DFT results

r2SCAN predicts that BiFS (#194) has a mean net atomic charge of Bi from Bader analysis of 1.73 e, a mean net atomic charge of S from Bader analysis of -0.95 e and a mean net atomic charge of F from Bader analysis of -0.78 e.
r2SCAN predicts that AgF$_{6}$InPd (#102) has an In 5p orbital occupancy per atom of 0.5, an occupied In 5p band center relative to the valence band maximum of -5.33 eV, a F 2p orbital occupancy per atom of 5.6 and an occupied F 2p band center relative to the valence band maximum of -4.41 eV.
r2SCAN gives As$_{8}$Ni$_{3}$Zr$_{4}$ (#115) an ε$_{1}$ at 633 nm of -3.5 and an ε″(633 nm) of 22.
HSEsol predicts that BPt$_{6}$Y$_{2}$ (#225) (lattice fixed to that of Y$_{2}$Ni$_{6}$B) has a mean density of states in a window of roughly ±0.2 eV centred on E$_{F}$ of 0.604 states/eV per atom.
r²SCAN+U predicts that CuAs2O6 (C2/m) has a calculated smallest direct band-gap energy E$_{g}$,dir of 2.05 eV.
r2SCAN gives Ga$_{2}$MgPt$_{4}$Y (#166) a hyperbolic bandwidth of 0.00 eV and an average interband contribution to Im(ε) in the 800–2500 nm range of 47.
r²SCAN with spin–orbit coupling gives n-type conduction in AsCuGa2Se2 (I-4m2) (remark: The undoped crystal's own electrons and holes change the coefficient by 10 μV/K or more up to 10¹⁸ per cm³ at 600 K and up to 10¹⁹ at 900 K, and the second set's often at heavier doping and lower temperature too. Those values hang on the gap, and on giving electrons and holes the same relaxation time. r2SCAN usually makes a gap too narrow. HSE06 gives these bands a gap of 0.82 eV) a (PF/τ)_max (600 K, abs(S) ≥ 100 μV/K) of 2.4 ×10¹⁰ W/(m K² s).
HSE06 predicts that CaS$_{2}$Sc (#166) has a volume per atom of 19.8 Å^3/atom.
r²SCAN+rVV10 predicts that Cs2NaGdI6 (Fm-3m) has a volume per atom of 44.9 Å^3/atom.
HSE06 gives beta-O$_{7}$Si$_{2}$Y$_{2}$ (under 3 GPa pressure) a volume per atom of 12.8 Å^3/atom. When O7Si2Y2 (C2/m) at ambient pressure is measured, the volume is 12.91 Å³/atom (100 K, diffraction).
r2SCAN gives PdSnY (#189) a volume-normalized absorption cross section of a small nanosphere in water (400–700 nm) of 14 μm²/μm³ and a volume-normalized absorption cross section of a small nanosphere in water (700–1350 nm) of 3.3 μm²/μm³.
r²SCAN+rVV10 predicts that AuCs$_{3}$Po (#176) has a hyperbolic bandwidth of 1.01 eV and an average interband contribution to Im(ε) in the 800–2500 nm range of 0.38.
r2SCAN gives Na8AmSi6O18 (R-3m) a depth of the other spin channel's band edge below the valence band maximum of 0.98 eV and an opposite-spin CBM relative to the overall CBM of 1.89 eV.
r2SCAN gives K3GdGe3O8(OH)2 (Pnma) a depth of the other spin channel's band edge below the valence band maximum of 0.22 eV and an opposite-spin CBM relative to the overall CBM of 0.05 eV.
MS-PBEl gives SrP (C2/m) (remark: doubtful: it includes the strain energy of another functional's geometry) a heat of formation of -0.90 eV per atom.
r²SCAN+U gives BaF$_{2}$Fe$_{2}$O$_{7}$P$_{2}$ (#59) a rigidity modulus of 36.1 GPa, an E of 94.9 GPa, a Poisson's ratio of 0.31, a density ρ of 4.08 g/cm³, a bulk modulus B of 82.0 GPa and a universal elastic anisotropy index of 0.38.
r2SCAN predicts that Ge$_{2}$NSr$_{2}$Tc$_{2}$ (#12) has a plasma frequency of 2.86 eV, a Fermi-surface rms average of v$_{F}$ of 3.83 ×10⁵ m/s, a resistivity–mean free path product (ρλ) of 24.1 ×10⁻¹⁶ Ω m², a smallest intraband plasma frequency of 1.85 eV, a max. plasma freq. of 3.95 eV and a ρ$_{0λ}$ along the best axis of 13.4 ×10⁻¹⁶ Ω m².
r2SCAN gives AgAlTe$_{2}$ (#31) ((100) in-plane biaxial strain of -1.6%) a lowest zone-centre optic mode frequency (negative when imaginary) of 20.44 cm⁻¹.
r2SCAN predicts that GePdSn (#216) has a volume per atom of 20.4 Å^3/atom.
r2SCAN predicts that Ni$_{2}$P$_{3}$Zr$_{2}$ (#12) has a rigidity modulus of 81.0 GPa, an E of 208 GPa, a Poisson's ratio of 0.28, a density ρ of 6.19 g/cm³, a bulk modulus B of 160 GPa and a universal elastic anisotropy index of 0.67.
r²SCAN+U+rVV10 gives Cl$_{5}$CuFeK (#15) a d$_{NN}$(Fe–Cl) of 2.27 angstrom, a d$_{NN}$(Cu–Cl) of 2.28 angstrom and a d$_{NN}$(K–Cl) of 3.12 angstrom.
r2SCAN predicts that IrRbS$_{2}$ (#166) has a volume per atom of 21.1 Å^3/atom.
r²SCAN+rVV10 predicts that AsF$_{5}$Tl$_{2}$ (#63) has an electron effective mass along [001] of 0.41 m₀, an a-axis electron effective mass of 0.66 m₀ and an electron effective mass along b of 1.6 m₀.
r2SCAN gives Au$_{5}$In$_{2}$Sr (#71) a plasma frequency of 5.27 eV, a Fermi-surface rms average of v$_{F}$ of 8.97 ×10⁵ m/s, a resistivity–mean free path product (ρλ) of 16.5 ×10⁻¹⁶ Ω m², a smallest intraband plasma frequency of 4.81 eV, a max. plasma freq. of 5.77 eV and a ρ$_{0λ}$ along the best axis of 14.1 ×10⁻¹⁶ Ω m².